Compound; Space group; System; experimental value; Theory; Remark; Formation enthalpy [eV per atom]
monoclinic ZnGaSi2P4; C2; -; -; r²SCAN+rVV10; -; -0.34
hexagonal La5Ge3; P6_3/mcm; -; -; vdW-DF-cx; -; -0.71
monoclinic KSnF3; P2_1/m; -; -; PET-MAD-S 1.6+D3(BJ) (machine-learned potential); -; -2.74
Ga3BP4; Pmm2; -; -; BEEF-vdW; doubtful: it includes the strain energy of another functional's geometry; -0.29
monoclinic In2Te5; C2/m; -; In2Te5 (phase not stated): formation enthalpy = -191.7 kJ/mol; r²SCAN+rVV10; -; -0.30
tetragonal SrMgPt2Sn; I-4m2; -; -; r2SCAN meta-GGA; -; -0.88
trigonal Zr4Mo2C3; P3m1; -; -; HSE06 hybrid DFT; doubtful: it includes the strain energy of another functional's geometry; -0.48
trigonal MgAlIO6; P-31c; -; -; r2SCAN meta-GGA; -; -1.78
orthorhombic Cr3Mn8Si8; Pnma; -; -; r2SCAN meta-GGA; -; -0.29
tetragonal Ru4CoAl3; P4/mmm; -; -; DFT (PBEsol); not the ground state; -0.38
211 MAX phase Cr2AlC; -; -; -; B3LYP; -; 0.07
trigonal HgZn5S5Se; P3m1; -; -; r2SCAN meta-GGA; -; -0.82
rhombohedral CsBe2UF8; R32; -; -; r²SCAN+U; -; -3.58
Sr2LaRhO6; P21/c; -; -; r2SCAN meta-GGA; -; -2.45
orthorhombic Ca2NiPtSn4; Amm2; -; -; r2SCAN meta-GGA; -; -0.62
tetragonal Co2Pt2Ni3Al7; P4/mmm; -; -; DFT-LDA; doubtful: it includes the strain energy of another functional's geometry; -0.76
triclinic Na4WSe4S; P-1; -; -; r2SCAN meta-GGA; -; -0.96
tetragonal Y3Ni2Ag; P4/mmm; -; -; SCAN; doubtful: it includes the strain energy of another functional's geometry; -0.39
Ga6Se5S; Cm; -; -; SevenNet-l3i5+D3(BJ) (machine-learned potential); -; -0.59
rhombohedral Pb5Sn2Se2Te5; R3m; -; -; r2SCAN meta-GGA; -; -0.48
(TaxSb1−x)2O5 (x = 0.75); C2/c; statistically disordered mixed crystal; -; r2SCAN meta-GGA; -; -2.68
GdNi2Ga; Pmma; -; -; r²SCAN+rVV10; -; -0.53
orthorhombic MgCu6Ga6; Immm; -; -; r2SCAN meta-GGA; -; -0.13
orthorhombic Be2GeSiN4; C222_1; -; -; r2SCAN meta-GGA; -; -1.04
monoclinic Na2CeS3; C2/m; -; -; r2SCAN meta-GGA; -; -1.80
TlBiCl4; C2/c; -; -; r²SCAN+rVV10; -; -1.20
monoclinic InAl3N3P; Pm; -; -; DFT-LDA; -; -0.92
Heusler Co2TiAl; -; -; formation enthalpy = -220 kJ/mol, or -0.57 eV/atom (powder, 298 K, high-temperature direct synthesis calorimetry); r²SCAN+rVV10; -; -0.60
Cs3SnSb3; Cm; -; -; r²SCAN+rVV10; -; -0.52
FePd6; C2/m; -; -; r2SCAN meta-GGA; -; -0.11
Sc2IrZn; Fm-3m; -; -; PET-OMat-S (machine-learned potential); -; -0.73
K2Si4O9 wadeite; -; -; K2Si4O9 (phase not stated): formation enthalpy = -4315.8 kJ/mol (298 K); r²SCAN+D4; -; -2.90